DFT results

Q: What does DFT (PBEsol) give for Nb1 W2 (P-3m1, No. 164)?
A: The lowest ω_opt(Γ) (< 0 if imaginary) is 156.4 cm⁻¹, the ab-plane electron-phonon resistivity at 300 K is 3.590 micro-ohm cm, the 300 K lattice-scattering resistivity along c is 3.733 micro-ohm cm, the electron-phonon coupling constant λ is 0.204 and the electron mean free path at 300 K is 23.22 nm.

Q: What does DFT (PBE) give for NbVRuAl (F-43m)?
A: The formation enthalpy is -0.36 eV atom⁻¹.

Task: estimate the r2SCAN+rVV10 result for Ca2 Cl1 Sb1 (I41/amd, No. 141).
Answer: calculated minimum direct band gap 1.23 eV

Experiment gives unstrained Mg1 O1 (Fm-3m) a volume of 9.33 Å³/atom (diffraction).
Q: What does PET-OMAD-S (machine-learned potential) give for Mg1 O1 (Fm-3m, No. 225) (-2.4% biaxial strain in the (001) plane)?
A: The volume is 9.1 Å3/atom.

As measured, unstrained GaAs (F-43m) has a shear modulus of 46.6 GPa, a Young's modulus of 116 GPa and a Poisson's ratio of 0.244 (isotropic average of measured elastic constants).
Task: estimate the DFT (PBEsol) result for zinc blende GaAs (F-43m, No. 216) (+1.5% biaxial strain in the (001) plane).
Answer: Hill shear modulus 42.09 GPa, Young's modulus (Voigt–Reuss–Hill average) 103.8 GPa, strain energy 3.288 meV per atom, mean in-plane normal stress in the tension-positive convention 1.661 GPa and Poisson's ratio (Hill) 0.233

Q: What does DFT (PBEsol) give for Cs2AgSbCl6 double perovskite (at 2 GPa)?
A: The lowest ω_opt(Γ) (< 0 if imaginary) is 17.17 cm⁻¹.

Q: What does BEEF-vdW give for Fe1 Si1 Ti1 (Ima2, No. 46)?
A: The formation enthalpy is -0.69 eV atom⁻¹.

Task: estimate the r2SCAN meta-GGA result for DyInPb2 (P4/mmm).
Answer: calculated density 10.59 g/cm³, formation energy ΔEcp relative to the most competing phases 17 meV per atom and total DOS at the Fermi energy 0.48 per eV per atom

In the lab, CoAl (Pm-3m) shows a density of 6.04 g/cm³ (cubic, theoretical density) and a = 2.86 Å.
Q: What does DFT (PBEsol) give for B2 CoAl?
A: The calculated density is 6.344 g/cm³, the avg. NN distance rNN is 2.444 Å, the unit-cell parameter a is 2.823 Å and the mean distance between the aluminum site and the 8 closest atoms is 2.444 Å.

Q: What does r2SCAN meta-GGA give for Al1 C1 Fe1 Ti1 (P4/nmm, No. 129)?
A: The largest local moment is 1.96 Bohr magnetons, the saturation magnetization is 0.00 T, the absolute spin polarisation at the Fermi level is 0.0 % and the min(E_non-FM) − EFM is -39 meV per magnetic atom.

Task: estimate the r2SCAN+rVV10 result for Cs2Ag2GeS4 (Fddd).
Answer: calculated minimum direct band gap 2.37 eV

Q: What does r2SCAN meta-GGA give for O2 S2 Y2 Zr1 (P63/mmc, No. 194)?
A: The calculated density is 5.10 g/cm³.

Q: What does r2SCAN meta-GGA give for Mo1 S3 V1 (P21/m, No. 11)?
A: The formation enthalpy is -1.01 eV atom⁻¹.

Task: estimate the rigid-ion Morse (force field) result for Mg1 O4 Sr3 (Pm-3m, No. 221).
Answer: Hill shear modulus 46.74 GPa, Young's modulus (Voigt–Reuss–Hill average) 118.2 GPa, Poisson's ratio (Hill) 0.264, polycrystalline P-wave velocity 5.594 km/s, transverse sound velocity vt of the polycrystalline aggregate 3.166 km/s and Debye temperature from elastic constants 419.3 K

Q: What does r2SCAN meta-GGA give for Ag1 Ba1 Sn3 (I4mm, No. 107)?
A: The calculated density is 6.88 g/cm³, the formation energy ΔEcp relative to the most competing phases is -8 meV per atom, the cohesive energy Ec is 3.38 eV atom⁻¹ and the total DOS at the Fermi energy is 0.24 per eV per atom.

Task: estimate the r2SCAN+U result for AgFe5O8 (R-3m).
Answer: calculated density 5.47 g/cm³ and formation energy ΔEcp relative to the most competing phases 135 meV per atom

Q: What does r2SCAN meta-GGA give for B1 C6 (R-3, No. 148)?
A: The calculated density is 3.29 g/cm³, the formation energy ΔEcp relative to the most competing phases is 267 meV per atom and the cohesive energy Ec is 7.17 eV atom⁻¹.

Task: estimate the r2SCAN meta-GGA result for Ac4 O5 Te1 (P-3m1, No. 164).
Answer: electron effective mass 0.51 mₑ

Q: What does r2SCAN meta-GGA give for As1 Co6 Re6 (R-3m, No. 166)?
A: The net magnetic moment μ is 0.63 μ_B/atom.

Task: estimate the r2SCAN+rVV10 result for Mg2B2O5 (P-1).
Answer: min. optical phonon freq. 125 cm⁻¹, highest Γ-point phonon frequency including LO–TO splitting 1576 cm⁻¹, total hyperbolic bandwidth 715 cm⁻¹ and lowest IR-active phonon frequency 147 cm⁻¹

In the lab, unstrained CuZn (Pm-3m) shows a resistivity of 5 μΩ cm.
Q: What does DFT (PBEsol) give for beta-brass (CuZn) (Pm-3m, No. 221) (-1% biaxial strain in the (111) plane)?
A: The lowest ω_opt(Γ) (< 0 if imaginary) is 206.4 cm⁻¹, the ab-plane electron-phonon resistivity at 300 K is 4.271 micro-ohm cm, the 300 K lattice-scattering resistivity along c is 4.324 micro-ohm cm, the electron-phonon coupling constant λ is 0.311 and the electron mean free path at 300 K is 17.17 nm.

Q: What does SevenNet-0+D3(BJ) (machine-learned potential) give for a 2D sheet of S2 Sn1 (two layers, parallel, S over S)?
A: The binding energy per unit area between the two layers is 0.156 J/m^2.

Task: estimate the vdW-DF-cx result for Pb2TiO4 (Imm2).
Answer: calculated density 8.71 g/cm³ and formation energy ΔEcp relative to the most competing phases 49 meV per atom

Task: estimate the DFT (PBEsol) result for As1 Cu1 Si1 Zr1 (P4/nmm, No. 129).
Answer: ρ(300 K) 18.0 micro-ohm cm

Task: estimate the PET-OMAD-S (machine-learned potential) result for Ag2 Ta1 Ti1 (P-6m2, No. 187).
Answer: elastic stiffness c44 34.52 GPa, Poisson's ratio (Hill) 0.368, polycrystalline P-wave velocity 4.152 km/s, transverse sound velocity vt of the polycrystalline aggregate 1.895 km/s and Debye temperature from elastic constants 248.7 K

Task: estimate the PBEsol on HSE06 bands + spin-orbit coupling result for ScGaN2 (P3m1) (-1% biaxial strain in the (0001) plane).
Answer: directionally averaged electron mobility at 300 K 730.4 cm²/(V s), mean mobility of electrons parallel to the strained plane at T = 300 K 887.6 cm²/(V s) and μe at 300 K (⊥ strained plane) 416.0 cm²/(V s)

Q: What does DFT (PBEsol) give for a (101)-oriented surface of Be1 Ta2 (I4/mcm, No. 140) (5.6 Å film)?
A: The avg. NN distance rNN is 2.435 Å, the vertical distance between the film's topmost and bottommost nuclei is 4.150 Å and the minimum distance between any two atoms is 2.348 Å.

Task: estimate the r2SCAN+rVV10 result for Cu1 Ge1 La1 Te3 (Cmcm, No. 63).
Answer: net magnetic moment μ 0.00 μ_B/atom

Task: estimate the r2SCAN+rVV10 result for Br4 Cr1 Rb2 (P21/c, No. 14).
Answer: volume 34.1 Å3/atom

Task: estimate the r2SCAN meta-GGA result for Co1 Pd1 Pt2 Si4 (Pm, No. 6).
Answer: volume 14.1 Å3/atom

Q: What does r2SCAN meta-GGA give for Cs2OsWO8 (I-42m)?
A: The calculated density is 5.05 g/cm³ and the cohesive energy Ec is 5.12 eV atom⁻¹.

Q: What does r2SCAN meta-GGA give for B1 Pt2 (P63/mmc, No. 194)?
A: The energy width of the hyperbolic regime is 0.00 eV.